{"formula": "Al2 Cr1 F9", "sg": "No. 164", "xc": "HSE06 hybrid DFT", "electronic dielectric constant": 1.98, "n": 1.41, "double refraction": 0.000, "electronic zero-frequency reflectivity R(0)": 0.028, "electronic polarisability [Å³ per formula unit]": 8.68}
{"formula": "YAlO3", "sg": "Pnma", "lab value": "electronic permittivity 3.625 (orthorhombic distorted perovskite (Pbnm), single crystal, along b, 300 K, spectroscopic ellipsometry)", "xc": "DFT (PBEsol)", "electronic dielectric constant": 4.16}
{"formula": "SrIn(BF4)F2", "sg": "P1", "xc": "r2SCAN and r2SCAN+rVV10", "electronic dielectric constant": 2.37, "ε0 − ε∞": 4.30, "n": 1.54, "double refraction": 0.049, "electronic zero-frequency reflectivity R(0)": 0.045, "electronic polarisability [Å³ per formula unit]": 11.3}
{"formula": "Ba2 O4 Si1", "sg": "No. 11", "lab value": "Ba2 O4 Si1 (Pnma): refractive index 1.83 (at 589 nm, greatest principal value, immersion)", "xc": "r2SCAN meta-GGA", "electronic dielectric constant": 3.05, "ε0 − ε∞": 8.07, "n": 1.75, "double refraction": 0.023, "electronic zero-frequency reflectivity R(0)": 0.074, "electronic polarisability [Å³ per formula unit]": 12.1}
{"formula": "Mg2BN2Br", "sg": "C2/c", "xc": "HSE06 hybrid DFT", "electronic dielectric constant": 3.45, "n": 1.86, "double refraction": 0.192, "electronic zero-frequency reflectivity R(0)": 0.090, "electronic polarisability [Å³ per formula unit]": 9.95}
{"formula": "BSeF", "sg": "R3m", "xc": "HSE06 hybrid DFT", "electronic dielectric constant": 4.34, "n": 2.08, "double refraction": 0.695, "electronic zero-frequency reflectivity R(0)": 0.123, "electronic polarisability [Å³ per formula unit]": 5.98}
{"formula": "Ba6 Pd1 Se5", "sg": "No. 12", "xc": "r2SCAN and r2SCAN+rVV10", "electronic dielectric constant": 5.53, "ε0 − ε∞": 7.32, "n": 2.35, "double refraction": 0.002, "electronic zero-frequency reflectivity R(0)": 0.163, "electronic polarisability [Å³ per formula unit]": 61.5}
{"formula": "Cr2 O3", "sg": "No. 167", "lab value": "electronic permittivity 6.5 (from n squared)", "xc": "B3LYP", "electronic dielectric constant": 5.47}
{"formula": "Al5 Ga6 Mg1 Nb3 O24", "sg": "No. 8", "xc": "r2SCAN meta-GGA", "electronic dielectric constant": 4.15, "lowest optical phonon frequency [cm^-1]": 55, "highest Γ-point phonon frequency including LO–TO splitting [cm^-1]": 862, "largest principal Born effective charge of Nb [e]": 12.41, "maximum principal refractive index n_max": 2.29}
{"formula": "Mo1 O7 Sc3", "sg": "No. 20", "xc": "r2SCAN+U and HSE06", "remark": "has imaginary modes", "electronic dielectric constant": 4.86, "n": 2.20, "double refraction": 0.091, "electronic zero-frequency reflectivity R(0)": 0.141, "electronic polarisability [Å³ per formula unit]": 16.9, "highest longitudinal-optic (LO) polar mode frequency [cm^-1]": 886}
{"formula": "Ge1 O5 Sn1 Sr1", "sg": "No. 15", "xc": "r2SCAN meta-GGA", "electronic dielectric constant": 3.45, "ε0 − ε∞": 7.79, "n": 1.86, "double refraction": 0.052, "electronic zero-frequency reflectivity R(0)": 0.090, "electronic polarisability [Å³ per formula unit]": 11.6}
{"formula": "Ag4 Bi2 O5", "sg": "No. 52", "xc": "r2SCAN meta-GGA", "electronic dielectric constant": 6.41, "ε0 − ε∞": 8.69, "n": 2.53, "double refraction": 0.091, "electronic zero-frequency reflectivity R(0)": 0.188, "electronic polarisability [Å³ per formula unit]": 27.9}